GW (G0W0 from HSE06) predicts that HfAl₂F₈ (No. 12) ((010)-plane biaxial strain: +2%) has a calculated bandgap of 6.7 eV. HSE06 predicts that BeAg₂TiSe₄ (No. 82) (at 1 GPa) has a calculated bandgap of 2.0 eV. optPBE-vdW predicts that BaZrO3 (I4/mcm) (+6.75% shear strain between [100] and [001]) has a calculated bandgap of 3.0 eV. When unstrained BaZrO3 (Pm-3m) is measured, the band gap is 4.97 eV (powder, 295 K, diffuse reflectance). r2SCAN with spin-orbit coupling gives Ba₄Ge₃S₉Cl₂ (No. 173) (lattice parameters and atomic positions from r2SCAN+rVV10) a calculated bandgap of 3.1 eV. Measurements on Ba4Ge3S9Cl2 (P63) find a band gap of 2.91 eV (hexagonal). r²SCAN predicts that a (001) surface slab of MgScPt (around 8 Å in thickness, indices relative to the ordered structure's axes, outermost Sc exchanged for Ti) has a calculated bandgap of 0.0 eV. r2SCANh gives CoB₂O₄ (No. 15) a calculated bandgap of 3.2 eV. HSE06 gives Li₂GeI₄ (No. 12) a calculated bandgap of 2.7 eV. HSE06 gives ordered Si₀.₅Sn₀.₅ (No. 82) a calculated bandgap of 1.0 eV. r2SCAN+rVV10 predicts that AgGaI₃Br (No. 1) has a calculated bandgap of 2.8 eV. HSE06 predicts that C₄H₆CdN₈S₂ (No. 14) has a calculated bandgap of 4.3 eV. RS-DDH predicts that At2Br5Cl (Cm) has a calculated bandgap of 1.5 eV. HSE06 gives ScPtNiGa (P63mc) a calculated bandgap of 0.0 eV.